PRh3Sr3 (C2/m) / r2SCAN / plasma frequency: 2.06 eV / rms Fermi velocity: 2.88 ×10⁵ m/s / resistivity times mean free path: 36.0 ×10⁻¹⁶ Ω m² / lowest plasma frequency: 1.84 eV / highest plasma frequency: 2.43 eV / resistivity times mean free path along best axis: 28.1 ×10⁻¹⁶ Ω m²
AgAl2Ga3 (C2/m) / r2SCAN / nearest neighbours (Ga–Ga): 2.64 Å / nearest neighbours (Ga–Al): 2.70 Å / nearest neighbours (Ag–Al): 2.74 Å
monoclinic samarium oxide / r2SCAN / bulk modulus: 143 GPa [experiment: bulk modulus = 153 GPa (powder, pressure-volume equation of state)]
CeCsI6Na2 (R3) / r2SCAN+U / distance to the next valence band of its spin: 0.45 eV / distance to the valence top of the other spin: 0.45 eV